DFT results

1. Au2 V1 (No. 63), -1.5% uniaxial strain parallel to [100]: GGA-PBEsol unit-cell parameter a 8.291 Å, lattice constant b 4.806 Å, c-axis length 4.805 Å, crystal density 15.44 g/cc, mean nearest-neighbor separation 2.731 Å, smallest first-neighbour distance of gold 2.719 Å [measured: Au2 V1 (Cmcm): a = 8.482, b = 4.81, c = 4.684 Å (diffraction, on the paper's own axes)]
2. Ga2 Ge1 Ni12 Ta1 (No. 139), -3% (001) biaxial strain: r²SCAN unit-cell parameter a 4.915 Å, c-axis length 14.62 Å, crystal density 10.32 g/cc, mean nearest-neighbor separation 2.446 Å, smallest first-neighbour distance of gallium 2.458 Å, maximum distance from Ga to its first-shell neighbors 2.548 Å
3. Ce1 Ir2 (No. 227): r2SCANh unit-cell parameter a 7.634 Å [measured: a = 7.571 Å (C15 Cu2Mg type)]
4. BaSe3 (Cmcm): r²SCAN unit-cell parameter a 8.446 Å, lattice constant b 10.81 Å, c-axis length 6.010 Å
5. L21 Cu2MnIn: vdW-DF2 unit-cell parameter a 6.402 Å [measured: a = 6.206 Å (L21, 298 K)]
6. S3 Se5 Ti3 V1 (No. 156), -1.5% uniaxial strain parallel to [1-100]: rev-vdW-DF2 unit-cell parameter a 3.350 Å, c-axis length 24.60 Å, crystal density 4.715 g/cc, mean nearest-neighbor separation 2.487 Å, smallest first-neighbour distance of vanadium 2.399 Å, maximum distance from V to its first-shell neighbors 2.418 Å
7. Fe2 Mn1 N1 Zn1 (No. 123): GGA-PBEsol unit-cell parameter a 3.709 Å, c-axis length 3.701 Å
8. In2 N3 Sc1 (No. 44): r²SCAN unit-cell parameter a 3.520 Å, lattice constant b 10.52 Å, c-axis length 4.946 Å, crystal density 5.740 g/cc, mean nearest-neighbor separation 2.125 Å
9. Al3 Pt1 Rh1 Ru1 (No. 38), +3% (001) biaxial strain: r²SCAN unit-cell parameter a 3.177 Å, lattice constant b 4.303 Å, c-axis length 12.26 Å, crystal density 9.508 g/cc, mean nearest-neighbor separation 2.574 Å, smallest first-neighbour distance of rhodium 2.566 Å
10. Al1 Ge1 V6 (No. 200), lead-for-germanium substitution, on 1 of 4 sublattice sites: r²SCAN unit-cell parameter a 4.796 Å, mean distance between the dopant and its 12 nearest neighbours 2.788 Å, ΔV/V (per-atom volumes) 2.300 %
11. Hg1 Mg1 Se3 Zn1 (No. 156), -2% (11-20) biaxial strain: HSE unit-cell parameter a 4.165 Å, c-axis length 10.08 Å, crystal density 5.673 g/cc, mean nearest-neighbor separation 2.514 Å, smallest first-neighbour distance of selenium 2.442 Å, maximum distance from Se to its first-shell neighbors 2.635 Å
12. C2 Ge2 Sc3 Zr1 (No. 156), titanium-for-scandium substitution (site 1 of 3), on 1 of 12 sublattice sites: r²SCAN unit-cell parameter a 3.323 Å, c-axis length 13.71 Å, mean distance between the dopant and its 3 nearest neighbours 2.153 Å, ΔV/V (per-atom volumes) -1.332 %